Li2NiFe2O5 (space group #63); r²SCAN+U; crystal density: 4.99 g/cm³; energy relative to competing phases: 44 meV/atom
B2 RuAl, at 6 GPa; DFT (PBE); density of electronic states g(E) within roughly 0.2 eV on either side of the Fermi level: 0.786 states/eV per atom; mean Fermi velocity ⟨vF⟩: 5.584 10⁵ m/s
Cs2PdH4 (space group P42/mnm); r²SCAN+rVV10; crystal density: 3.79 g/cm³; energy relative to competing phases: -23 meV/atom; cohesive energy: 2.54 eV/atom
CuGaCl4 (space group P-42c); rev-vdW-DF2; cell volume per atom: 24 Å³ per atom; vs measured: volume 24.90 Å³/atom (288 K, diffraction)
hexagonal ZnS, +2.25% biaxial strain in the (0001) plane, other dimensions held; Stillinger-Weber (force field); lowest zone-centre optic mode frequency (negative when imaginary): 78.23 cm-1
Al2B3As5 (space group #8); PET-MAD-S 1.6+D3(BJ) (machine-learned potential); K0: 99 GPa
Ba7Ga2Sb6 (space group #146); r2SCAN meta-GGA; cell volume per atom: 38 Å³ per atom
Sr2Ga3SnH3 (space group P3m1); r²SCAN+rVV10; E_form: -0.6 eV/atom
zinc-blende BN; WC; hole conductivity effective mass (directional harmonic mean): 0.521 mₑ
CNCl3 (space group Cmc21); r²SCAN+D4; theoretical smallest direct gap: 4.37 eV
LiMoCl4 (space group #10); r²SCAN+rVV10; cell volume per atom: 21 Å³ per atom
Zn3FeO4 (space group #121); HSE06 hybrid DFT; theoretical smallest direct gap: 0.54 eV
Rh2TaGa (space group Fm-3m); r2SCAN meta-GGA; occupied Rh d-band center: -3.63 eV
ErScWO6 (space group P312); r2SCAN meta-GGA; crystal density: 7.60 g/cm³
ZrS3 (space group #11); HSE06 hybrid DFT; theoretical band gap: 2.0 eV; vs measured: optical gap 2.2 eV (ZrSe3 type, optical absorption)
NbWMo2 (space group Cmmm); DFT (PBEsol); density of electronic states g(E) within roughly 0.2 eV on either side of the Fermi level: 0.455 states/eV per atom; mean Fermi velocity ⟨vF⟩: 7.472 10⁵ m/s; G_VRH: 117.3 GPa; VRH Young's modulus: 306.7 GPa; νH: 0.307; polycrystalline longitudinal sound velocity: 5.872 km s⁻¹